With r2SCAN+rVV10, harmonic, at constant volume, we obtain for BiTeSe$_4$ in P2/m a C$_v$ (r2SCAN, harmonic, T = 298 K) of 145.8 J/(mol K). Calculations on Zr$_2$FeN in P6$_3$/mmc with PBEsol+DMFT yield a Sommerfeld parameter γ of 10.248 mJ/(mol K²). With r²SCAN, we obtain for Ba$_5$Pd$_2$Au in I4/mcm an energy above the convex hull of 26 meV atom⁻¹, a cohesive energy per atom of 3.24 eV/atom, a total density of states (TDOS) at E$_F$ of 0.61 per eV per atom, a bare linear specific-heat coefficient γ$_b$ of 11.60 mJ/(mol K²), a density of 6.29 g/cm3 and a ΔH$_f$ (incl. SOC) of -0.509 eV/atom. With r²SCAN, we obtain for PdAl a (V$_{compound}$ − V$_{elements}$)/V$_{elements}$ of -6.68 %, a formation energy of -180.2 kJ/mol, an energy relative to the lowest-energy decomposition products of -19.4 kJ/mol, an elastic modulus (E) of 191 GPa, a bulk modulus (K) of 165 GPa and a G of 73 GPa. Calculations on CrMoCN in P$\bar{3}$m1 with PBEsol+DMFT yield a Sommerfeld parameter γ of 4.252 mJ/(mol K²). Calculations on YGa2 in P6/mmm (element: Ga) with PBEsol, harmonic yield an upper bound over lower bound of the lowest phononic bandgap from DFT-PBEsol (taken as 1 without a gap) of 1, a harmonic ZPVE at the GGA-PBEsol level of 27.4 meV atom⁻¹, a PBEsol vibrational entropy S$_{vib}$ at 298 K of 111.6 J/(mol K), a mean vibration frequency ⟨ω⟩ of gallium atoms with the PBEsol functional of 157 cm^-1, an average force constant of the Ga atoms from DFT-PBEsol of 129 N/m and a Ga RMS thermal displacement per Cartesian direction at 0 K from PBEsol of 0.0469 Å. Calculations on Ba$_3$Mg$_2$Au$_4$Ga$_2$ in P$\bar{3}$m1 with r²SCAN yield an energy above the convex hull of 91 meV atom⁻¹, a cohesive energy per atom of 3.23 eV/atom, a total density of states (TDOS) at E$_F$ of 0.60 per eV per atom, a bare linear specific-heat coefficient γ$_b$ of 15.6 mJ/(mol K²), a density of 7.43 g/cm3 and a ΔH$_f$ (incl. SOC) of -0.617 eV/atom. With PBEsol+DMFT, we obtain for YCo2Si2 in I4/mmm a Sommerfeld parameter γ of 8.045 mJ/(mol K²). Calculations on SrZnSn in P6$_3$/mmc with r²SCAN yield a vibrational entropy at 50 K of 20.4 J/(mol K), a vibrational entropy at 100 K of 54.6 J/(mol K), a vibrational entropy at 200 K of 100.5 J/(mol K), a vibrational entropy at 298 K of 129.3 J/(mol K), a vibrational entropy at 600 K of 180.6 J/(mol K) and a vibrational entropy at 1000 K of 218.7 J/(mol K). Calculations on Na$_2$MgCl$_4$ in Pbam with r²SCAN yield a vibrational entropy at 50 K of 22.4 J/(mol K), a vibrational entropy at 100 K of 78.4 J/(mol K), a vibrational entropy at 200 K of 172.2 J/(mol K), a vibrational entropy at 298 K of 235.9 J/(mol K), a vibrational entropy at 600 K of 354.2 J/(mol K) and a vibrational entropy at 1000 K of 443.1 J/(mol K). Calculations on Pt6Ga8Si in R-3 with r²SCAN yield an energy above the convex hull of 61 meV atom⁻¹, a cohesive energy per atom of 4.71 eV/atom, a total density of states (TDOS) at E$_F$ of 0.20 per eV per atom, a bare linear specific-heat coefficient γ$_b$ of 6.9 mJ/(mol K²), a density of 11.96 g/cm3 and a ΔH$_f$ (incl. SOC) of -0.589 eV/atom. Calculations on LaPdPtIn in P$\bar{3}$m1 with r²SCAN yield an energy above the convex hull of 17 meV atom⁻¹, a cohesive energy per atom of 4.98 eV/atom, a total density of states (TDOS) at E$_F$ of 0.48 per eV per atom, a bare linear specific-heat coefficient γ$_b$ of 4.56 mJ/(mol K²), a density of 10.43 g/cm3 and a ΔH$_f$ (incl. SOC) of -0.930 eV/atom. Calculations on MgWB$_4$ in P6/mmm with r²SCAN yield an energy above the convex hull of 46 meV atom⁻¹, a cohesive energy per atom of 6.00 eV/atom, a total density of states (TDOS) at E$_F$ of 0.13 per eV per atom, a bare linear specific-heat coefficient γ$_b$ of 1.86 mJ/(mol K²), a density of 7.70 g/cm3 and a ΔH$_f$ (incl. SOC) of -0.253 eV/atom. Calculations on MgPt7As2 in I4/mmm with r²SCAN yield an energy above the convex hull of 53 meV atom⁻¹, a cohesive energy per atom of 5.13 eV/atom, a total density of states (TDOS) at E$_F$ of 0.39 per eV per atom, a bare linear specific-heat coefficient γ$_b$ of 9.2 mJ/(mol K²), a density of 15.71 g/cm3 and a ΔH$_f$ (incl. SOC) of -0.368 eV/atom. Calculations on NiZn2Al in P63/mmc (on the lattice of PtZn2Al) with PBEsol+DMFT yield a Sommerfeld parameter γ of 2.784 mJ/(mol K²). Calculations on Sn5W8O22 in P63/m (element: Sn) with r2SCAN, harmonic, at constant volume yield a C$_v$ (r2SCAN, harmonic, T = 298 K) of 668 J/(mol K). With r²SCAN, we obtain for BaAuZn$_2$Sn in I4mm an energy above the convex hull of 29 meV atom⁻¹, a cohesive energy per atom of 2.84 eV/atom, a total density of states (TDOS) at E$_F$ of 0.36 per eV per atom, a bare linear specific-heat coefficient γ$_b$ of 4.30 mJ/(mol K²), a density of 8.04 g/cm3 and a ΔH$_f$ (incl. SOC) of -0.507 eV/atom. With r²SCAN, we obtain for Ta$_6$O$_{13}$ in C2/m an energy above the convex hull of 99 meV atom⁻¹, a cohesive energy per atom of 7.32 eV/atom, a total density of states (TDOS) at E$_F$ of 0.31 per eV per atom, a bare linear specific-heat coefficient γ$_b$ of 13.9 mJ/(mol K²), a density of 8.42 g/cm3 and a ΔH$_f$ (incl. SOC) of -2.862 eV/atom. With r²SCAN, we obtain for Ag3Au6Ga in P21/m an energy above the convex hull of 29 meV atom⁻¹, a cohesive energy per atom of 3.27 eV/atom, a total density of states (TDOS) at E$_F$ of 0.28 per eV per atom, a bare linear specific-heat coefficient γ$_b$ of 6.6 mJ/(mol K²), a density of 15.06 g/cm3 and a ΔH$_f$ (incl. SOC) of -0.071 eV/atom. Calculations on Y$_2$Pd$_3$ZnGe$_4$ in P$\bar{4}$m2 with r²SCAN yield an energy above the convex hull of 23 meV atom⁻¹, a cohesive energy per atom of 4.49 eV/atom, a total density of states (TDOS) at E$_F$ of 0.29 per eV per atom, a bare linear specific-heat coefficient γ$_b$ of 6.8 mJ/(mol K²) and a density of 7.77 g/cm3. Calculations on ScHf$_3$Ir$_2$ in Pmc2$_1$ with r²SCAN yield an energy above the convex hull of 0.0 meV atom⁻¹, a cohesive energy per atom of 7.07 eV/atom, a total density of states (TDOS) at E$_F$ of 0.77 per eV per atom, a bare linear specific-heat coefficient γ$_b$ of 10.92 mJ/(mol K²), a density of 13.38 g/cm3 and a ΔH$_f$ (incl. SOC) of -0.853 eV/atom. With r²SCAN, we obtain for Gd$_2$FeC$_2$ in C2/m an energy above the convex hull of 28 meV atom⁻¹, a cohesive energy per atom of 5.85 eV/atom, a total density of states (TDOS) at E$_F$ of 0.48 per eV per atom, a bare linear specific-heat coefficient γ$_b$ of 5.60 mJ/(mol K²) and a density of 8.08 g/cm3. With r²SCAN, we obtain for La$_3$Mg$_2$Pd$_4$ in C2/m an energy above the convex hull of 42 meV atom⁻¹, a cohesive energy per atom of 4.23 eV/atom, a total density of states (TDOS) at E$_F$ of 0.63 per eV per atom, a bare linear specific-heat coefficient γ$_b$ of 13.41 mJ/(mol K²) and a density of 6.99 g/cm3. Calculations on Sr$_4$Cr$_3$O$_9$ in P1 with r2SCAN+U yield a heat capacity at 50 K and constant volume of 53 J/(mol K), a heat capacity at 100 K and constant volume of 139 J/(mol K), a heat capacity at 200 K and constant volume of 258 J/(mol K), a heat capacity at 298 K and constant volume of 317 J/(mol K), a heat capacity at 600 K and constant volume of 374 J/(mol K) and a heat capacity at 1000 K and constant volume of 390 J/(mol K). Calculations on CaAu$_2$Ga$_6$ in P4/mmm with r²SCAN yield an energy above the convex hull of 153 meV atom⁻¹, a cohesive energy per atom of 3.12 eV/atom, a total density of states (TDOS) at E$_F$ of 0.41 per eV per atom, a bare linear specific-heat coefficient γ$_b$ of 8.64 mJ/(mol K²), a density of 8.22 g/cm3 and a ΔH$_f$ (incl. SOC) of -0.243 eV/atom. Calculations on MoP in P-6m2 (+2% biaxial strain in the (11-20) plane, other dimensions held) with PBEsol+DMFT yield a Sommerfeld parameter γ of 2.126 mJ/(mol K²). In experiments on MoP (P-6m2), the Sommerfeld coefficient is 2.38 mJ/(mol K²) (from the heat capacity, on a single crystal). With r2SCAN+rVV10, we obtain for RbPrSe2 in R-3m a heat capacity at 50 K and constant volume of 48.8 J/(mol K), a heat capacity at 100 K and constant volume of 80.4 J/(mol K), a heat capacity at 200 K and constant volume of 94.4 J/(mol K), a heat capacity at 298 K and constant volume of 97.2 J/(mol K), a heat capacity at 600 K and constant volume of 99.2 J/(mol K) and a heat capacity at 1000 K and constant volume of 99.6 J/(mol K). With r²SCAN, we obtain for Li4Y3PaSe8 in R-3m an energy above the convex hull of 27 meV atom⁻¹, a cohesive energy per atom of 4.66 eV/atom, a total density of states (TDOS) at E$_F$ of 0.35 per eV per atom, a bare linear specific-heat coefficient γ$_b$ of 13.4 mJ/(mol K²), a density of 5.14 g/cm3 and a ΔH$_f$ (incl. SOC) of -1.824 eV/atom. Calculations on Hf$_2$MoAu in P4/mmm with PBEsol+DMFT yield a Sommerfeld parameter γ of 7.524 mJ/(mol K²). With r²SCAN, we obtain for Nb$_6$Ni$_7$ μ phase an energy above the convex hull of 17 meV atom⁻¹, a cohesive energy per atom of 5.69 eV/atom, a total density of states (TDOS) at E$_F$ of 0.80 per eV per atom, a bare linear specific-heat coefficient γ$_b$ of 24.6 mJ/(mol K²) and a density of 9.02 g/cm3. With harmonic phonons in HSE06 (as a correction to r2SCAN's), we obtain for Sc$_2$Ti$_2$O$_7$ in C2/m a vibrational contribution to the entropy at T = 298 K at the HSE06 level of 189 J/(mol K), a lattice heat capacity at 298 K from HSE06 harmonic phonons of 202 J/(mol K), an upper-to-lower edge frequency ratio of the lowest phonon band gap (HSE06, 1 if no gap) of 1.03, a HSE06 highest zone-center phonon frequency without the non-analytical correction of 898 cm^-1, a HSE06 most negative phonon frequency (0 if no imaginary modes) of 0 cm^-1 and a minimum Γ-point optical mode frequency with the HSE06 hybrid functional (imaginary modes negative) of 113 cm^-1. Calculations on Sr$_2$GaSi in Amm2 with r²SCAN yield an energy above the convex hull of 3 meV atom⁻¹, a cohesive energy per atom of 3.31 eV/atom, a total density of states (TDOS) at E$_F$ of 0.37 per eV per atom, a bare linear specific-heat coefficient γ$_b$ of 3.52 mJ/(mol K²) and a density of 3.85 g/cm3.